Calculated properties

With a Pourbaix diagram (r²SCAN+rVV10, with tabulated energies of ions and oxides), we obtain for tetragonal Bi₂O₇Se₂Th₃ (P4/nmm, No. 129) a max. dissolved or volatilized atom fraction (O and H not counted, pH 7, E = −0.7 to 0.7 V) of 29 %, a volume of oxygen-bearing solid products relative to the original volume at the maximum Pourbaix decomposition energy (pH 7, −0.7 to 0.7 V) of 0.5 and a worst-case Pourbaix instability (pH = 7, E = −0.7 to 0.7 V) of 0.36 eV per atom.